Calculated properties

With r2SCAN, we obtain for C49 titanium disilicide [Cmcm] an electron-phonon coupling strength of 0.20, a Σλ_ν/λ for the three lowest phonon branches (ν = 1–3) of 21 %, a superconducting Tc of 0.00 K, a Tc^aniso of 0.00 K, a Sommerfeld constant γ including the electron-phonon factor (1 + λ) of 2.1 mJ/(K² mol of formula units) and a total density of states at EF (spin up + spin down) of 0.25 per eV per atom. When TiSi2 (Fddd) is measured, the Sommerfeld coefficient is 3.36 mJ/(mol K²) (from 1.6 to 22 K, from the heat capacity, on a single crystal).